Q: What does DFT-r2SCAN give for Pb2NbO2(SeO3)2Br in P21?
A: The number of electrons in occupied 4p states per Se atom is 2.1, the centroid of the occupied Se 4p PDOS (E_VBM = 0) is -5.03 eV, the number of electrons in occupied 4p states per Br atom is 5.4, the centroid of the occupied Br 4p PDOS (E_VBM = 0) is -1.26 eV, the number of electrons in occupied 2p states per O atom is 4.8 and the centroid of the occupied O 2p PDOS (E_VBM = 0) is -2.88 eV.

Experimentally, TeZn (cubic, point group -43m, F-43m) has a refractive index of 3.06 (single crystal, at 589 nm). Experimentally, TeZn (sphalerite, F-43m) has an electronic permittivity of 7.28.
Task: estimate the r2SCAN and r2SCAN+rVV10 result for wurtzite TeZn.
Answer: electronic contribution to the dielectric constant 7.64, ionic part of the relative permittivity 2.34, optical refractive index 2.76, birefringence magnitude 0.029, sub-gap reflectivity R 0.220 and electronic polarizability 9.25 Å³ per formula unit

Task: estimate the r2SCAN with HSE06 band edges result for thallium on the lead site (Tl(Pb)) in PX-phase O3PbTi.
Answer: PL band width W(300 K) for electron capture by the 0 state 0.64 eV

Q: What does DFT-HSE06 give for gallium on the silicon site (Ga(Si)) in melt-quenched amorphous Si0.3636N0.1818O0.4545 (site average) (remark: this method failed its lab check in oxides; a learned potential made the glass; HSE06 spreads holes too much in silica; the carrier often lies away from the defect)?
A: The ε(0/-) − Ev is 0.88 eV and the Ec − ε(0/-) is 4.57 eV.

Task: estimate the DFT-r2SCAN result for MgSO4·H2O in C2/c.
Answer: number of electrons in occupied 1s states per H atom 0.4, centroid of the occupied H 1s PDOS (E_VBM = 0) -7.34 eV, number of electrons in occupied 3p states per S atom 1.2, centroid of the occupied S 3p PDOS (E_VBM = 0) -6.11 eV, number of electrons in occupied 2p states per O atom 5.0 and centroid of the occupied O 2p PDOS (E_VBM = 0) -3.16 eV

Task: estimate the DFT-r2SCAN result for cubic CuGaMgRh in F-43m.
Answer: calculated bandgap 0.00 eV

Task: estimate the DFT-r2SCAN result for Na3Pu3TaS8 in R-3m.
Answer: N(EF) including spin-orbit coupling 0.30 per eV per atom

Task: estimate the DFT-r2SCAN result for BaPt2S3 in P41212 (remark: without LO-TO splitting).
Answer: highest Γ-point phonon frequency 445 cm-1

Task: estimate the r2SCAN with HSE06 band edges result for N on O's site in MgSn(BO3)2 in R-3.
Answer: ε(0/-) − Ev 3.32 eV and Ec − ε(0/-) 2.52 eV

Task: estimate the DFT-r2SCAN result for tetragonal Nb3S2Ti2 in I4/mmm.
Answer: bulk modulus B0 73 GPa

Q: What does DFT-r2SCAN give for orthorhombic Ge3Pt2RuSc3 in Amm2?
A: The average atomic basin volume of scandium from Bader analysis is 10.7 Å³, the average atomic basin volume of ruthenium from Bader analysis is 19.5 Å³, the average atomic basin volume of platinum from Bader analysis is 22.4 Å³ and the average atomic basin volume of germanium from Bader analysis is 18.1 Å³.

Task: estimate the DFT-r2SCAN result for orthorhombic Fe5Ga3Si2 in Cmcm.
Answer: largest local spin moment inside an integration sphere 2.44 μB and energy of the lowest competing magnetic order relative to the lowest altermagnetic order -83 meV per magnetic atom

Q: What does r2SCAN+rVV10 give for SrScInCl6 in P-31c?
A: The size of the Sc NMR quadrupolar coupling CQ is 0.289 MHz, the Sc NQR frequency ν_NQR (highest line) is 0.062 MHz, the indium electric field gradient (Vzz) is 0.74 ×10²¹ V/m², the asymmetry parameter η of the In EFG tensor is 0.00, the size of the In NMR quadrupolar coupling CQ is 13.8 MHz and the In NQR frequency ν_NQR (highest line) is 2.30 MHz.

Task: estimate the DFT-r2SCAN result for Mn3Ni in P63/mmc.
Answer: manganese electric field gradient (Vzz) -1.84 ×10²¹ V/m², asymmetry parameter η of the Mn EFG tensor 0.88, size of the Mn NMR quadrupolar coupling CQ 14.6 MHz, Mn NQR frequency ν_NQR (highest line) 3.95 MHz, nickel electric field gradient (Vzz) 4.53 ×10²¹ V/m² and asymmetry parameter η of the Ni EFG tensor 0.32

Q: What does r2SCAN+rVV10 give for Pa-3 PdAs2(100) on Fm-3m TaC(100)?
A: The interfacial work of separation is 1.34 J/m2, the closest atomic contact across the interface is 2.72 Å and the ΔΦ (PdAs2 relative to TaC) is 1.24 eV.

Q: What does DFT-r2SCAN give for orthorhombic Co2NiZn8 in Immm?
A: The first-neighbor distance r(Ni–Zn) is 2.46 Å, the first-neighbor distance r(Co–Zn) is 2.50 Å and the shortest Zn–Zn bond length is 2.52 Å.

Task: estimate the DFT-r2SCAN result for the (311) surface of PaN in Fm-3m.
Answer: specific surface energy 2.15 J/m2

Q: What does r2SCANh give for tetragonal Mn7O12Si in I41/acd?
A: The isotropic modulus of rigidity is 75.5 GPa, the isotropic Young's modulus is 201 GPa, the ν (polycrystalline) is 0.328, the elastic modulus C11 is 291 GPa, the elastic modulus C12 is 138 GPa and the elastic modulus C13 is 143 GPa.

Q: What does r2SCAN+rVV10 give for rhombohedral CmH2I in R-3m?
A: The me* in the ab plane is 2.7 m_0 and the electron effective mass me* along the c direction is 14 m_0.

Task: estimate the DFT-r2SCAN result for D023 ZrAl3 in I4/mmm.
Answer: plasma frequency 4.45 eV, Fermi-surface rms average of vF 7.44 ×10⁵ m/s, figure of merit ρ0λ 19.3 ×10⁻¹⁶ Ω m², minimum plasma energy ħω_p 3.52 eV, maximum plasma frequency 4.85 eV and ρλ product along the best axis 16.3 ×10⁻¹⁶ Ω m²

Q: What does r2SCAN+rVV10 give for the R-3m PtCoO2(0001)/F-43m gallium phosphide (111)B interface?
A: The closest atomic contact across the interface is 2.25 Å and the interface dipole potential step ΔV is -0.581 eV.

Task: estimate the r2SCAN+rVV10 result for cubic ordered Sn0.75Ge0.25Te in I-43m.
Answer: volume 30.4 Å³ per atom

Task: estimate the DFT-r2SCAN result for tetragonal Al5Mn2Zr in I4/mmm.
Answer: magnetic polarization J 0.53 T and spin polarization at the Fermi level -35 %

Q: What does DFT-r2SCAN give for monoclinic ordered Sn3.5Ge3Si0.5Pb in Pm?
A: The DOS near EF (about ±0.4 eV) is 0.085 states/eV per atom and the E_mix (ref. Sn7Ge6Si3 and Sn7Ge6Pb3, both Pm) is 11.02 meV per atom.

Task: estimate the optB86b-vdW result for monoclinic S3SbSc in C2/m.
Answer: magnetic moment 0.00 Bohr magnetons per atom

Q: What does DFT-r2SCAN give for monoclinic LiN4RuSr2 in P21/m?
A: The electron mass parallel to the b-axis is 1.7 m_0, the electron effective mass me* at 5° from c is 7.5 m_0 and the conduction-band effective mass 5° off the bc-plane normal is 29 m_0.

Experimentally, CoMnSi (Pnma) has an ordered moment of 2.6 μB (for Mn, 4.2 K, neutron diffraction).
Task: estimate the DFT-PBEsol result for hexagonal CoMnSi in P63/mmc.
Answer: DOS near EF (about ±0.4 eV) 0.801 states/eV per atom, spin polarisation in the vicinity of the Fermi level -18.21 %, maximum site-projected spin moment 2.125 μB, MAE per atom (> 0 for easy axis) -0.032 meV per atom, E_MCA/V (easy axis positive) -0.465 MJ/m³ and orbital magnetic moment of the most magnetic element 0.013 μB

Task: estimate the r2SCAN+U result for rhombohedral La2MgNiO6 in R-3 (calculated at 300 K).
Answer: third-order force as a percentage of the second-order force for classical thermal displacements 13, four-phonon percentage of the total scattering rate of heat-carrying phonons 16 and coherence contribution to lattice thermal conductivity in percent 12

Task: estimate the r2SCAN+SOC result for triclinic C12H22Cl2MgN10O6 in P-1.
Answer: magnitude of the valence-band spin splitting 0.00 meV, k-linear spin-splitting coefficient of the valence band 0.00 eV Å, spin splitting ΔCB 0.00 meV and CB spin-splitting coefficient α 0.00 eV Å

Experimentally, FePt3 (Pm-3m) at ambient pressure has an ordered moment of 3.3 μB (for Fe, neutron diffraction).
Task: estimate the MVS result for L12 FePt3 in Pm-3m (7.5 GPa) (remark: not the ground state).
Answer: DOS near EF (about ±0.2 eV) 0.613 states/eV per atom, mean carrier speed at the Fermi energy 4.469 10⁵ m/s, spin polarisation in the vicinity of the Fermi level -55.38 % and maximum site-projected spin moment 3.476 μB

Q: What does r2SCAN+SOC give for n-type conduction in tetragonal O5Sc2Si in I41/amd?
A: The maximum PF/τ at room temperature is 3.7 ×10¹⁰ W/(m K² s), the maximum PF/τ at 600 K is 10 ×10¹⁰ W/(m K² s) and the maximum PF/τ at 900 K is 18 ×10¹⁰ W/(m K² s).

Task: estimate the r2SCAN+D3(BJ)-ATM result for tetragonal ordered KAl0.5In0.5Te2 in I-42m.
Answer: lowest q = 0 optical phonon frequency ν_opt (minus sign if imaginary) 58.32 cm-1, one-third of the trace of the high-frequency dielectric tensor 6.194 and direction-averaged n(0) 2.489